DFT results

When lithium chromium oxide (Li6Cr2O7) [P-1] is calculated with r²SCAN+U, the calculated band gap is 1.02 eV.
We ran HSE06 on K2UO3S [Immm] and found that its calculated band gap is 3.12 eV.
When T′-lanthanum copper oxide [I4/mmm] (+1.8% [001]/[110] shear strain) is calculated with PBEsol, the calculated band gap is 0.00 eV.
When VIr8 intermetallic [I4/mmm] is calculated with r²SCAN+SOC, the calculated band gap is 0.00 eV.
When Al2BiSb [I-42d] is calculated with GW (G₀W₀@r²SCAN), the calculated band gap is 1.45 eV.
We ran PBEsol on LaCr2Si2 [I4/mmm] (-0.8% uniaxial strain along [110]) and found that its calculated band gap is 0.00 eV.
We ran HSE06 on lithium silver lead fluoride (Li2AgPbF8) [Cmmm] and found that its calculated band gap is 3.05 eV.
We ran HSE06 on Eu2SiO4 [Pnma] and found that its calculated band gap is 2.19 eV. Experiment gives Eu2SiO4 (P21/c) a band gap of 2.5 eV (295 K, optical absorption edge).
We ran HSE06 on Rb2PbBr4 [Pbam] and found that its calculated band gap is 3.66 eV.
We ran HSE06 on CoPt(NH3)4(C2O4)2·4H2O [I222] and found that its calculated band gap is 4.50 eV.
We ran HSE06 on Ta2CSeS [P63mc] and found that its calculated band gap is 0.00 eV.
When Ca3Ga2Te2O12 [P1] is calculated with HSE06, the calculated band gap is 3.38 eV.